Task: estimate the PBEsol result for tetragonal MgZnAl in I4mm.
Answer: mean density of states in a window of roughly ±0.2 eV centred on E$_F$ 0.317 states/eV per atom, Fermi velocity averaged over the Fermi surface 11.98 10⁵ m/s, polycrystalline shear modulus in the Voigt-Reuss-Hill approximation 28.65 GPa, VRH Young's modulus 74.79 GPa, elastic modulus C$_{11}$ 100.3 GPa and elastic modulus C$_{12}$ 45.42 GPa

Q: What does r²SCAN give for monoclinic Na$_5$Ti$_2$F$_{13}$ in C2/m?
A: The nearest-neighbour bond length d(Ti–F) is 1.91 Å and the nearest-neighbour bond length d(Na–F) is 2.26 Å.

Task: estimate the SG4 result for tetragonal Ag$_2$HgSiSe$_4$ in I$\bar{4}$2m.
Answer: lowest zone-centre optic mode frequency (negative when imaginary) 12.42 1/cm

Task: estimate the LDA result for the trigonal Pb$_2$SnSTe$_2$ (11$\bar{2}$0) surface in P$\bar{3}$m1 (6.6 Å film).
Answer: work function φ 4.5 eV

Task: estimate the r²SCAN result for the Heusler Co$_2$FeIn (100) surface.
Answer: work function φ 4.2 eV

Q: What does r²SCAN give for CaPd2Sn2 in P4/nmm?
A: The Pd 4d PDOS per atom integrated over occupied states is 9.4, the occupied Pd 4d band centre relative to E$_F$ is -3.39 eV, the Sn 5s PDOS per atom integrated over occupied states is 1.5, the occupied Sn 5s band centre relative to E$_F$ is -7.62 eV, the Sn 5p PDOS per atom integrated over occupied states is 3.0 and the occupied Sn 5p band centre relative to E$_F$ is -2.93 eV.

Task: estimate the HSE06 result for melilite-type Sr$_2$MnGe$_2$OS$_6$ (spins ferromagnetic) (remark: doubtful: it includes the strain energy of another functional's geometry).
Answer: formation energy per atom -1.4 eV per atom

Q: What does r²SCAN give for the monoclinic Sc$_2$CrC$_2$ (001) surface in C2/m (11.0 Å film)?
A: The mean nearest-neighbor separation is 1.974 Å, the film thickness (nucleus to nucleus) is 9.764 Å and the shortest interatomic distance is 1.769 Å.

Q: What does r²SCAN+rVV10 give for monoclinic PdGeTe$_4$ in P2/m?
A: The shear modulus is 27.7 GPa, the E-modulus is 72.7 GPa, the Poisson ratio (ν) is 0.31, the crystal density is 7.47 g/cc, the modulus of hydrostatic compression is 64.8 GPa and the universal anisotropy is 1.3.

Q: What does HSE06 give for HgSn2Se3 in I4/mmm?
A: The calculated band gap E$_g$ is 0.0 eV.

Q: What does r²SCAN give for monoclinic Au$_4$Zn$_2$Sn$_3$ in C2/m?
A: The free-carrier plasma energy without interband screening is 5.82 eV, the minimum Drude plasma frequency over polarization directions is 4.69 eV, the lowest plasmon energy is 12.10 eV, the plasmonic figure of merit −ε′/ε″ at 633 nm is 0.88, the total solar absorptance of an opaque surface is 24 % and the T$_{lum}$ (film thickness 10 nm) is 17 %.

Task: estimate the r²SCAN result for tetragonal Tl$_5$Fe$_8$Te$_{10}$ in I4/m.
Answer: site magnetic moment (max.) 3.19 μ_B, magnetisation μ$_{0M}$ 0.00 T, absolute value of the spin polarization at E$_F$ 0.00 % and energy gain of the FM state over the most stable alternative spin configuration -145 meV per magnetic atom

Q: What does r²SCAN give for orthorhombic Sc$_2$SiSb in Cmcm?
A: The Sc 3d PDOS at E$_F$ (states/eV/Sc atom) is 0.44, the Si 3p PDOS at E$_F$ (states/eV/Si atom) is 0.16, the Sb 5s PDOS at E$_F$ (states/eV/Sb atom) is 0.001 and the Sb 5p PDOS at E$_F$ (states/eV/Sb atom) is 0.097.

Q: What does r²SCAN give for orthorhombic ordered K$_2$MgSn$_{0.5}$Ge$_{0.5}$ in Amm2?
A: The Ge 4s PDOS per atom integrated over occupied states is 1.8, the occupied Ge 4s band center relative to the valence band maximum is -7.42 eV, the Ge 4p PDOS per atom integrated over occupied states is 4.1 and the occupied Ge 4p band center relative to the valence band maximum is -0.87 eV.

Q: What does HSE06 give for tetragonal dimanganese arsenide in P4/nmm (remark: doubtful)?
A: The volume is 18 Å³ per atom.
In experiments on Mn2As (P4/nmm), the volume is 14.86 Å³/atom (diffraction).

Task: estimate the r²SCAN+rVV10 with HSE06 band edges result for V(110) on Li-ended LiAlO2(101) (γ-LiAlO2 structure).
Answer: φ$_{Bn}$ 1.56 eV

Task: estimate the r²SCAN result for hexagonal Sc$_2$Mn$_3$Ru in P6$_3$/mmc.
Answer: ⟨V$_{Bader}$⟩(Sc) 11.5 Å^3, ⟨V$_{Bader}$⟩(Mn) 16.7 Å^3 and ⟨V$_{Bader}$⟩(Ru) 24.4 Å^3

Q: What does r²SCAN give for hexagonal Ta$_3$Se$_4$ in P6$_3$/m?
A: The volume is 22 Å³ per atom.

Task: estimate the r²SCAN result for the orthorhombic cobalt phosphosulfide (010) surface in Pmn2$_1$ (8.7 Å film).
Answer: mean nearest-neighbor separation 2.146 Å, film thickness (nucleus to nucleus) 8.385 Å and shortest interatomic distance 2.097 Å

Q: What does r²SCAN+U give for cubic Ba$_4$MnSb$_3$O$_{12}$ in Im$\bar{3}$m?
A: The mean on-site interatomic force constant (IFC) for Ba is 99 N/m, the mean on-site interatomic force constant (IFC) for Mn is 127 N/m, the mean on-site interatomic force constant (IFC) for Sb is 432 N/m and the mean on-site interatomic force constant (IFC) for O is 120 N/m.

Q: What does HSE06 give for rhombohedral YGaO$_3$ in R$\bar{3}$c?
A: The calculated minimum direct band gap is 5.92 eV and the calculated E$_g$^SOC is 5.92 eV.

Task: estimate the r²SCAN+U result for monoclinic Ca$_2$NiSbO$_6$ in P2$_1$/m.
Answer: crystal density 5.15 g/cc

Task: estimate the r²SCAN result for tetragonal K$_4$Mg$_3$F$_{10}$ in I4/mmm.
Answer: electron effective mass m$_n$* (density of states) 0.74 m₀, effective conduction band density of states (300 K) 1.6e+19 per cm³, spacing of the two lowest CBs 0.78 eV, hole mass 8.7 m₀, valence band DOS mass 10 m₀ and effective density of states at the valence band edge at 300 K 8.2e+20 per cm³

Task: estimate the r²SCAN result for tetragonal Ca$_2$PtN$_2$ in I4/mmm.
Answer: mean on-site interatomic force constant (IFC) for Ca 107 N/m, mean on-site interatomic force constant (IFC) for Pt 274 N/m and mean on-site interatomic force constant (IFC) for N 187 N/m

Q: What does HSE06 give for hydrogen at an interstitial site in monoclinic BaAs$_2$ in Pc?
A: The (1+/0) donor level above the valence band is 0.80 eV, the (1+/0) donor level below the conduction band is 0.03 eV, the (0/1-) acceptor level above the valence band is 0.80 eV and the (0/1-) acceptor level below the conduction band is 0.02 eV.

Q: What does r²SCAN+rVV10 give for a-Al$_{14.9}$Si$_{13.6}$B$_{11.6}$O$_{45.5}$N$_{14.4}$ (remark: a learned potential made the glass)?
A: The harmonic lattice specific heat C$_V$ at 500 K is 1.05 J/g·K and the harmonic lattice specific heat C$_V$ at 600 K is 1.12 J/g·K.

Q: What does r²SCAN give for rhombohedral Na$_4$BiPu$_3$S$_8$ in R$\bar{3}$m?
A: The ΔE$_{hull}$ is 0.0 meV per atom, the E$_{coh}$ per atom is 4.18 eV per atom, the crystal density is 5.61 g/cc and the formation energy E$_f$ calculated with spin–orbit coupling (SOC) is -1.642 eV per atom.

Q: What does PBEsol+DMFT give for tetragonal HfFe$_4$Al$_8$ in I4/mmm (at 7.5 GPa)?
A: The highest long-lived on-site d-electron moment in the paramagnetic (PM) phase is 0.786 μ_B, the largest equal-time local magnetic moment of any d shell is 1.804 μ_B and the mass enhancement factor is 2.228.

Task: estimate the r²SCAN result for tetragonal SrPd$_9$Al$_2$ in I4$_1$/amd.
Answer: interband ε$_2$ averaged over 800–2500 nm 26

Task: estimate the r²SCAN+U result for CsMnPO3F3 in P21.
Answer: maximum spin moment within an atomic sphere 3.26 μ_B, mean spin-splitting energy over the uppermost 1 eV of the occupied bands 0.010 eV, mean spin-splitting energy over the first 1 eV of the unoccupied bands 0.002 eV and min E(other magnetic orders) − min E(altermagnetic orders) 0.2 meV per magnetic atom

Task: estimate the MGGAC result for triclinic ordered GaSbTe$_{0.5}$S$_{1.5}$Se in P1 (remark: doubtful).
Answer: direction-averaged hole mass m$_h$ (harmonic mean) 0.793 m₀

Q: What does r²SCAN+rVV10 and HSE06 give for C2H8Cl2MnN4O2 in Iba2 (remark: signs depend on the cell's orientation)?
A: The piezoelectric matrix element e$_{15}$ (stress-charge form) is 0.03 C/m², the piezoelectric matrix element e$_{24}$ (stress-charge form) is -0.09 C/m², the piezoelectric matrix element e$_{31}$ (stress-charge form) is 0.20 C/m², the piezoelectric matrix element e$_{32}$ (stress-charge form) is -0.25 C/m² and the piezoelectric matrix element e$_{33}$ (stress-charge form) is 0.01 C/m².